r²SCAN predicts that In2Rh6N (Fm-3m) has a formation energy from the elements of -0.22 eV/atom. r²SCAN gives Nb2CuBa3O9 (C2/m) an effective mass of electrons of 3.60 mₑ. In experiments on PbO2 (P42/mnm), the formation enthalpy is -66.12 kcal/mol (β, 298 K). PBEsol gives β-PbO2 (P42/mnm) a formation energy from the elements of -0.88 eV/atom. r²SCAN+rVV10 with HSE06 band edges predicts that La on Pb's site in rock-salt PbTe (Fm-3m) (in the growth that favours it most) (remark: further charges may be stable) has a midgap formation energy of -0.06 eV. r²SCAN shifted to the HSE06 gap gives SrZnC2N4 (Cmcm) a direct optical absorption onset E_onset at 1 μm⁻¹ of 4.75 eV, a calculated energy difference ΔE (absorption onset minus band gap) of 0.40 eV, a direct optical absorption onset E_onset at 10 μm⁻¹ of 5.89 eV, a linear absorption coefficient (direct transitions, 589 nm) of 0.00 per μm and a theoretical maximum power conversion efficiency of a 0.5 μm thick solar cell from direct absorption of 0.0 %. r²SCAN+rVV10 predicts that HgGeI4 (C2/m) has a formation energy from the elements of -0.29 eV/atom. r²SCAN+rVV10 and r²SCAN predicts that TlSbP2Se6 (P21) has a maximum e_33 over all directions of 0.40 C m⁻², a maximum longitudinal piezoelectric strain coefficient of 23.1 pC/N, a maximum piezoelectric strain constant in shear of 25.5 pC/N, an abs(d_h) of 15.2 pC/N, a maximum g_33 over all directions of 172 mV m/N and a highest electromechanical coupling constant K² (thickness mode) of 5.1 %. HSE06 + SOC predicts that holes in Mo2WSe4S2 (P3m1) has a thermoelectric power at 300 K and a carrier density of 1e+18 cm⁻³ of 502 uV/K, a thermoelectric power at 300 K and a carrier density of 1e+19 cm⁻³ of 310 uV/K, a thermoelectric power at 300 K and a carrier density of 1e+20 cm⁻³ of 151 uV/K and a thermoelectric power at 300 K and a carrier density of 1e+21 cm⁻³ of 41 uV/K. HSE06 + SOC gives AlSiP3 (Pnma) an undoped Seebeck coefficient at 600 K of -128 uV/K and an undoped Seebeck coefficient at 900 K of -81 uV/K. r²SCAN predicts that MoTi3 (Amm2) has a N(E) within ~0.2 eV of E_F of 1.271 states/eV per atom, an average Fermi velocity of 2.555 10⁵ m/s, a ħω_p (directional average) of 4.197 eV and a direction-averaged ρλ of 8.729 10⁻¹⁶ Ω m². r²SCAN predicts that Rh2Ba5O9 (P321) has a first moment of the normalized barium partial phonon density of states of 98 cm⁻¹, a first moment of the normalized rhodium partial phonon density of states of 246 cm⁻¹ and a first moment of the normalized oxygen partial phonon density of states of 344 cm⁻¹. MACE-MPA-0 (machine-learned potential) gives SrCaTiO4 (Cmcm) (remark: without LO-TO splitting) a maximum zone-center phonon frequency (no LO-TO splitting) of 820 cm⁻¹. r²SCAN, from the Fermi surface predicts that Ag3Mn (Pm-3m) has a mean plasma energy ħω_p of 6.37 eV. r²SCAN+rVV10 gives Sr2B2S5 (P1) a bulk-to-shear modulus ratio of 2.12, a P-wave velocity V_P of 4.05 km/s, a shear wave velocity of 2.18 km/s, an average speed of sound of 2.43 km/s, a θ_D of 248 K and a minimum lattice contribution to the thermal conductivity of 0.55 W m⁻¹ K⁻¹. r²SCAN predicts that AgMg16La2 (R3m) has a calculated band gap of 0.00 eV. HSE06 predicts that a F_O-Y_Hf pair in ordered Hf0.5Zr0.5O2 (Pc) (long-range-ordered alloy) (remark: shallow levels aren't counted) has a max. stable charge state of 1 e and a minimum stable defect charge q of -2 e. r²SCAN+rVV10 gives PdCaBa (Pmma) a Ba 5p electron count per atom (filled states) of 6.0, an occupied Ba 5p band centre relative to E_F of -14.44 eV, a Pd 4d electron count per atom (filled states) of 9.7 and an occupied Pd 4d band centre relative to E_F of -2.75 eV. r²SCAN gives AuNiLa2N (P4/mmm) a Drude plasma frequency of 4.48 eV, a root mean square (RMS) electron velocity on the Fermi surface of 4.55 ×10⁵ m/s, an electrical resistivity times electron MFP of 12.3 ×10⁻¹⁶ Ω m², a minimum plasma energy ħω_p of 4.25 eV, a highest plasma frequency ω_p in any direction of 4.91 eV and a product of resistivity and electron mean free path along the most favourable axis of 9.51 ×10⁻¹⁶ Ω m². r²SCAN predicts that a (101)-oriented surface of Ga2MgGeN4 (I-42m) (outermost layer a half-occupied layer of Mg, subsurface N, from the bulk band edges) has a VBM depth below vacuum of 5.57 eV. r²SCAN gives In2Mg2O5 (R3m) (-1.5% axial strain in the [0001] direction) a total energy per atom referenced to zero strain of 1.579 meV per atom and a uniaxial tensile stress (negative in compression) of -2.600 GPa. r²SCAN gives MoNi3Te4 (P-43m) an imaginary part of the interband dielectric function at 0.5 eV of 16, an imaginary part of the interband dielectric function at 0.75 eV of 9.5, an imaginary part of the interband dielectric function at 1 eV of 7.9, an imaginary part of the interband dielectric function at 1.25 eV of 11, an imaginary part of the interband dielectric function at 1.5 eV of 19 and an imaginary part of the interband dielectric function at 2 eV of 19. HSE06 gives the Hf_W defect (site 2 of 3) in MoW6Nb (Cmmm) (substituted fraction x = 1/24) a N(E) within ~0.4 eV of E_F of 0.334 states/eV per atom. When Ba (Im-3m) is measured, the volume is 62.50 Å³/atom (5 K, diffraction). LDA predicts that Ba-I has an average volume per atom of 54.2 Å^3/atom. r²SCAN with HSE06 band edges gives the O_i defect in BaSb2B2O7 (R32) (in the growth limit that most favours this defect) (remark: further charges may be stable) a midgap formation energy of 1.59 eV. r²SCAN gives Co3BO6 (Pnma) a G of 127 GPa and an E-modulus of 322 GPa. As measured, FeO (wustite, Fm-3m) has a thermal conductivity of 10 W/(m K) (296 K). HSE06 predicts that FeO (C2/c) (temperature: 300) (remark: without scattering by spins) has a lattice thermal conductivity (LTC) along the highest-LTC direction, HSE06-BTE, 300 K of 9.40 W m⁻¹ K⁻¹, a κ_L,avg (300 K, isotopically pure, BTE, HSE06) of 8.17 W m⁻¹ K⁻¹, a HSE06 lattice thermal conductivity in the a direction at 300 K from the phonon BTE of 8.09 W m⁻¹ K⁻¹, a κ_ph,b (300 K, HSE06 BTE) of 8.96 W m⁻¹ K⁻¹ and a κ_L along c at 300 K (HSE06, phonon BTE) of 6.37 W m⁻¹ K⁻¹. r²SCAN+rVV10 with HSE06 band edges gives the V_O defect in MoMgTeO6 (P21212) (Wyckoff 4c, x = 0.15, y = 0.28, z = 0.57, in the chemical potential limit that most favors the defect) (remark: further charges may be stable) a formation energy in the +2 charge state with the Fermi level at the valence band maximum of -2.92 eV, a formation energy in the +1 charge state with the Fermi level at the valence band maximum of -0.19 eV, a formation energy in the 0 charge state with the Fermi level at the valence band maximum of 3.25 eV, a formation energy in the -1 charge state with the Fermi level at the valence band maximum of 6.80 eV and a formation energy in the -2 charge state with the Fermi level at the valence band maximum of 9.83 eV. HSE06 gives Bi2ScS4 (R-3m) (remark: doubtful: it includes the strain energy of another functional's geometry) a formation energy from the elements of -0.78 eV/atom. r²SCAN predicts that AgPdMg4La2 (Amm2) has a second-order elastic constant C11 of 70.2 GPa, a second-order elastic constant C12 of 46.5 GPa, a second-order elastic constant C13 of 28.6 GPa, a second-order elastic constant C22 of 71.3 GPa, a second-order elastic constant C23 of 42.1 GPa and a second-order elastic constant C33 of 92.3 GPa. RPA+ on HSE06's orbitals gives Ru_i diffusion in 3C-SiC (q=+2) (remark: this method missed its lab check) a migration barrier in all three dimensions of 3.47 eV. r²SCAN+rVV10 predicts that AgSb2Te3Cl (P21/m) has a G of 14 GPa and an E-modulus of 36 GPa. PBEsol predicts that Ga2YGe2 (I4/mmm) has a formation energy from the elements of -0.28 eV/atom.